Compound	Space group	Case	experiment	Functional	Remark	Result
Mn2CrTe4	Imma, no. 74	-	-	r²SCAN+rVV10	-	closest Mn–Te contact distance 2.77 angstrom; closest Cr–Te contact distance 2.79 angstrom
AlPO4(10-10)/MgSiN2(010) heterojunction	-	-	-	r²SCAN+rVV10 with HSE06 band edges	-	valence band offset of AlPO4 with respect to MgSiN2 -4.62 eV; conduction band offset of AlPO4 with respect to MgSiN2 -2.37 eV
KLiMgS2	C2/m, no. 12	-	-	r²SCAN + spin-orbit coupling	-	energy separation of the spin-split valence bands 0.00 meV; linear spin-splitting coefficient for holes 0.00 eV Å; conduction-electron spin splitting 0.00 meV; spin-splitting strength α in the conduction band 0.00 eV Å
MgHgZn2S4	P3m1, no. 156	-	-	HSE06	-	electron band mass 0.20 m_0
Nb4Ga2CN	P-3m1, no. 164	-	-	r2SCAN	-	real relative permittivity (n² − k²) at 633 nm 4.1; imaginary dielectric function ε_2(633 nm) 22
TbRe2	P6_3/mmc, no. 194	-	-	r2SCAN	-	bulk modulus 214 GPa
LiRh	P-6m2, no. 187	-	-	r²SCAN+rVV10	-	modulus of rigidity (G) 50 GPa; Young's modulus E 131 GPa
P63/mmc Zn(0001) on Fm-3m YSb(100)	-	-	-	r²SCAN+rVV10	-	interface separation energy 0.93 J/m²; shortest distance across the interface 2.68 angstrom; CPD 0.07 eV
Mg5Zn	Cm, no. 8	-	-	r2SCAN	-	volume per atom 20.8 Å^3/atom
Cr13CoIr2	P4/mmm, no. 123	in the unit cell of Fe13CoIr2	-	MACE-MPA-0 (machine-learned potential)	-	shear modulus (VRH average) 95.68 GPa; modulus of elasticity (Hill average) 240.5 GPa; second-order elastic constant C11 263.4 GPa; second-order elastic constant C12 116.4 GPa; second-order elastic constant C13 113.0 GPa; second-order elastic constant C33 271.5 GPa
AgHg2GaSe4	I-42m, no. 121	-	-	r²SCAN+rVV10	-	fraction of incident sunlight absorbed by an opaque specimen 71 %; visible light transmittance of a 10 nm film 47 %; hyperbolic spectral bandwidth Δ(ħω) 0.00 eV; average interband ε₂ between 800 and 2500 nm 2.7
Pt3Se4	R-3m, no. 166	-	-	r²SCAN+rVV10	-	CIELAB lightness 81; color coordinate a* 0.00; yellowness (b*) 0.00; colour coordinate C* (CIELAB) 0.00
La2ScAl3	R-3m	-	-	r2SCAN	-	size of the Sc NMR quadrupolar coupling C_Q 7.48 MHz; highest Sc NQR frequency 1.60 MHz; EFG V_zz (Al) -2.59 ×10²¹ V/m²; asymmetry parameter of the electric field gradient at Al 0.28; size of the Al NMR quadrupolar coupling C_Q 9.19 MHz; highest Al NQR frequency 2.71 MHz
WAlO4	Cmmm, no. 65	Lu atom occupying a W lattice site, 25% Lu doping	-	r2SCAN	-	D(E) averaged from about 0.4 eV below to about 0.4 eV above E_F 0.124 states/eV per atom
Li2PbO3	C2/c, no. 15	-	-	r2SCAN	-	avg. Bader vol. (Li) 3.2 Å³; avg. Bader vol. (Pb) 13.3 Å³; avg. Bader vol. (O) 14.8 Å³
tetragonal SnO	-	tin divacancy	-	HSE06	v_Sn–v_Sn(-4) may not be converged; shallow levels aren't counted	minimum stable defect charge q -4 e
Hg3MnBr8	R-3m	-	-	HSE06	-	theoretical E_g 2.58 eV
Zr3NbFe8	R3m, no. 160	-	-	r2SCAN	-	minimum Fe–Fe interatomic distance 2.47 angstrom; closest Zr–Fe contact distance 2.88 angstrom; closest Nb–Fe contact distance 2.90 angstrom
MnInGaS4	R3m	-	-	r²SCAN+rVV10	metallic, and in good metals electrons carry most of the heat	K/G 2.31; longitudinal wave velocity 4.33 km s⁻¹; speed of sound (transverse waves) 2.27 km s⁻¹; average sound velocity 2.54 km s⁻¹; θ_Debye 271 K; theoretical minimum κ_L 0.64 W m-1 K-1
pyrochlore Yb2Sn2O7	-	-	bulk modulus 192 GPa (polycrystal, ultrasonic resonance)	r2SCAN	-	bulk modulus 186 GPa
hexagonal CrSi2	-	-	-	DD-RSH-CAM	-	theoretical energy by which the lowest direct gap exceeds the band gap with the DD-RSH-CAM functional 0.19 eV
Ca2AuSn3	Fmmm, no. 69	-	-	r2SCAN	-	unscreened Drude plasma energy 2.57 eV; minimum unscreened plasma energy over polarizations 1.87 eV; energy of the lowest-lying plasmon 11.99 eV; fraction of incident sunlight absorbed by an opaque specimen 50 %; visible light transmittance of a 10 nm film 20 %; hyperbolic spectral bandwidth Δ(ħω) 0.00 eV
Rb3ScCl6	Fm-3m, no. 225	hole carriers	-	HSE06 + spin-orbit coupling	-	peak τ-scaled power factor σS²/τ at 300 K 19 ×10¹⁰ W/(m K² s); peak τ-scaled power factor σS²/τ at 600 K 23 ×10¹⁰ W/(m K² s); peak τ-scaled power factor σS²/τ at 900 K 24 ×10¹⁰ W/(m K² s)
BaMo0.65W0.35O4	I41/a	random alloy	-	r2SCAN	-	enthalpy of formation -2.80 eV per atom
Bi2Ge3O9	P6_3/m, no. 176	-	-	PBE0	-	theoretical min. direct gap 5.40 eV
Mg4Se3Te	R3m, no. 160	-	-	PET-OMat-S (machine-learned potential)	without LO-TO splitting	highest Γ-point phonon frequency 313 cm-1
Bi2Sn5S8	P-3m1	holes	-	HSE06 + spin-orbit coupling	-	900 K Seebeck coefficient when doped to 1e+18 carriers per cubic centimeter 67 μV K⁻¹; 900 K Seebeck coefficient when doped to 1e+19 carriers per cubic centimeter 73 μV K⁻¹; 900 K Seebeck coefficient when doped to 1e+20 carriers per cubic centimeter 107 μV K⁻¹; 900 K Seebeck coefficient when doped to 1e+21 carriers per cubic centimeter 54 μV K⁻¹
TiPtZn	P-62m, no. 189	-	-	r2SCAN	-	ratio of absorption cross-section to particle volume for a small sphere suspended in water at wavelengths of 400 to 700 nm 14 μm²/μm³; ratio of absorption cross-section to particle volume for a small sphere suspended in water at wavelengths of 700 to 1350 nm 4.2 μm²/μm³
Rb2NaTiOF5	I4mm, no. 107	-	-	r2SCAN	-	electron band mass 24.00 m_0
orthorhombic MgSiN2	-	-	-	r2SCAN	-	optical dielectric constant 4.08; ionic dielectric constant ε_ion 4.24; refr. index 2.02; optical birefringence 0.030; normal-incidence reflectivity from ε_∞ 0.114; α_e 5.13 Å³ per formula unit
Ag2BaS2(10-11) covered by Ru(10-10)	-	-	-	r²SCAN+rVV10 with HSE06 band edges	this method failed a lab check: a barrier's change between two metals on one substrate	n-type barrier height -0.0823 eV; p-type barrier height 2.07 eV
Mn4BiSb3	Pmm2, no. 25	-	-	r2SCAN	metallic, and in good metals electrons carry most of the heat	K/G 1.64; longitudinal wave velocity 3.57 km s⁻¹; speed of sound (transverse waves) 2.07 km s⁻¹; average sound velocity 2.30 km s⁻¹; θ_Debye 243 K; theoretical minimum κ_L 0.54 W m-1 K-1